According to DFT-HSE06, AlInPAs (P3m1) (-3% uniaxial strain along [1-100]) has a lattice constant a of 3.991 Å, a lattice constant c of 6.765 Å, a density of 4.319 g/cm³, a mean distance to the nearest neighbour of 2.456 Å, a shortest distance from As to its first shell of neighbours of 2.449 Å and a longest distance from As to its first shell of neighbours of 2.561 Å.
According to HSEsol, monoclinic NiP<sub>2</sub> has a lattice constant a of 6.359 Å, a lattice constant b of 5.535 Å, a lattice constant c of 5.557 Å and a cell angle β of 119.17 degrees. In the lab, it shows a = 6.374, b = 5.616, c = 5.629 Å (single crystal, 100 K, single-crystal X-ray diffraction, on the paper's own axes).
At the DFT-r2SCAN level, In<sub>2</sub>Pd (Fm-3m) shows a lattice constant a of 6.394 Å, a density of 8.538 g/cm³ and a mean distance to the nearest neighbour of 2.769 Å.
According to DFT-r2SCAN, MgNi2O5 (C2221) has a lattice constant a of 3.693 Å, a lattice constant b of 10.58 Å and a lattice constant c of 10.31 Å.
At the DFT-r2SCAN level, CaAl2Si2-type Cd<sub>2</sub>BaAs<sub>2</sub> shows a lattice constant a of 4.551 Å, a lattice constant c of 7.738 Å, a density of 6.126 g/cm³, a mean distance to the nearest neighbour of 2.869 Å, a shortest distance from As to its first shell of neighbours of 2.755 Å and a longest distance from As to its first shell of neighbours of 2.829 Å. As measured, Cd2BaAs2 (P-3m1) has a = 4.513, c = 7.674 Å.
According to DFT-HSE06, BiCaCsBr<sub>6</sub> (P312) has a lattice constant a of 7.531 Å, a lattice constant c of 8.060 Å, a density of 3.614 g/cm³ and a mean distance to the nearest neighbour of 2.967 Å.
According to DFT (LDA), B20 CoSi (P213) has a lattice constant a of 4.350 Å. As measured, it has a = 4.447 Å (FeSi type (B20), X-ray diffraction).
At the DFT-r2SCAN level, Ti4AuC2As (P-6m2) (+4.5% uniaxial strain along [11-20]) shows a lattice constant a of 3.135 Å, a lattice constant c of 12.63 Å, a density of 7.313 g/cm³, a mean distance to the nearest neighbour of 2.264 Å, a shortest distance from C to its first shell of neighbours of 2.110 Å and a longest distance from C to its first shell of neighbours of 2.192 Å.
According to DFT-PBEsol, Ni<sub>2</sub>Pd<sub>2</sub>CoMn (P2/m) (+0.75% uniaxial strain along [010]) has a lattice constant a of 4.382 Å, a lattice constant b of 2.671 Å, a lattice constant c of 6.321 Å, a density of 9.986 g/cm³, a mean distance to the nearest neighbour of 2.520 Å and a shortest distance from Ni to its first shell of neighbours of 2.495 Å.
At the DFT-r2SCAN level, a Sc<sub>Zr</sub> center (site 2 of 2) in Zr<sub>3</sub>Sr<sub>2</sub>O<sub>8</sub> (C2/m) (1 in 6) shows a lattice constant a of 11.89 Å, a lattice constant b of 6.544 Å, a lattice constant c of 5.500 Å, a mean distance from the doped site to its 6 nearest neighbours of 2.131 Å and a change in volume per atom of -0.295 %.
According to DFT-r2SCAN, CsBe2I5 (C2) has a lattice constant a of 12.17 Å, a lattice constant b of 6.202 Å, a lattice constant c of 8.348 Å, a density of 4.188 g/cm³, a mean distance to the nearest neighbour of 2.595 Å and a β of the conventional cell of 98.56 °.
According to AM05, C14 Laves phase Fe<sub>2</sub>Nb has a lattice constant a of 4.699 Å and a lattice constant c of 7.720 Å. In the lab, it shows a = 4.838, c = 7.885 Å (C14 Laves, powder XRD).
At the PBE+D3 level, Ti<sub>4</sub>AlN<sub>3</sub> (P6<sub>3</sub>/mmc) shows a lattice constant a of 2.960 Å and a lattice constant c of 23.202 Å. As measured, Ti4AlN3 (P63/mmc) has a = 2.99, c = 23.37 Å.
According to DFT-r2SCAN, a Be<sub>Cr</sub> center in C11b AlCr<sub>2</sub> (1 in 18) has a lattice constant a of 2.915 Å, a lattice constant c of 8.657 Å, a mean distance from the doped site to its 4 nearest neighbours of 2.437 Å and a change in volume per atom of -0.692 %.
At the DFT-r2SCAN level, La2Co2Ge (R-3m) shows a lattice constant a of 4.022 Å, a lattice constant c of 26.21 Å, a density of 6.352 g/cm³ and a mean distance to the nearest neighbour of 2.588 Å.
At the DFT-HSE06 level, B8 MgTe (+3% biaxial strain in the (0001) plane) shows a lattice constant a of 4.322 Å, a lattice constant c of 6.716 Å, a density of 4.644 g/cm³, a mean distance to the nearest neighbour of 3.007 Å, a shortest distance from Te to its first shell of neighbours of 3.007 Å and a longest distance from Te to its first shell of neighbours of 3.007 Å. When unstrained MgTe (phase not stated) is measured, the density is 3.86 g/cm³ (hexagonal).
According to AM05, natrotantite (Ta<sub>4</sub>Na<sub>2</sub>O<sub>11</sub>) has a lattice constant a of 6.205 Å and a lattice constant c of 36.785 Å. In the lab, Ta4Na2O11 (R-3c) shows a = 6.209, c = 36.619 Å (natrotantite).
According to DFT-r2SCAN, AlZnSc<sub>2</sub> (Cmmm) has a lattice constant a of 4.701 Å, a lattice constant b of 4.704 Å, a lattice constant c of 6.821 Å, a density of 4.013 g/cm³, a mean distance to the nearest neighbour of 2.888 Å and a mean distance from Zn to its 8 nearest neighbours of 2.872 Å.
According to DFT-r2SCAN, Sr2V3O8 (C2/m) has a lattice constant a of 11.71 Å, a lattice constant b of 6.286 Å, a lattice constant c of 4.939 Å, a density of 4.455 g/cm³, a mean distance to the nearest neighbour of 1.943 Å and a β of the conventional cell of 110.8 °.
At the r2SCAN+D3(BJ) level, Sb<sub>4</sub>Se<sub>4</sub>I<sub>3</sub>Cl (Cm) shows a lattice constant a of 26.76 Å, a lattice constant b of 4.091 Å, a lattice constant c of 7.058 Å, a density of 5.259 g/cm³, a mean distance to the nearest neighbour of 2.876 Å and a β of the conventional cell of 94.99 °.
According to HSE06+D3, C<sub>12</sub>Cl<sub>8</sub>N<sub>4</sub>S<sub>2</sub> (C2/m) (at 2 GPa) has a lattice constant a of 9.745 Å, a lattice constant b of 6.412 Å, a lattice constant c of 12.90 Å, a density of 2.259 g/cm³, a mean distance to the nearest neighbour of 1.482 Å and a shortest distance from N to its first shell of neighbours of 1.296 Å.
At the DFT-PBEsol level, Fe5Ni6Cu (Cmmm) shows a lattice constant a of 3.502 Å, a lattice constant b of 10.54 Å, a lattice constant c of 7.013 Å, a density of 8.914 g/cm³, a mean distance to the nearest neighbour of 2.469 Å and a shortest distance between two atoms of 2.463 Å.
At the MS2 level, Th<sub>3</sub>N<sub>4</sub> (R-3m) shows a lattice constant a of 3.856 Å and a lattice constant c of 27.057 Å. Measurements on it find a = 3.87, c = 27.39 Å (hexagonal).
According to DFT-r2SCAN, RbGeSbBr<sub>6</sub> (P312) has a lattice constant a of 7.241 Å, a lattice constant c of 7.625 Å, a density of 3.642 g/cm³, a mean distance to the nearest neighbour of 2.889 Å, a shortest distance from Ge to its first shell of neighbours of 2.819 Å and a longest distance from Ge to its first shell of neighbours of 2.819 Å.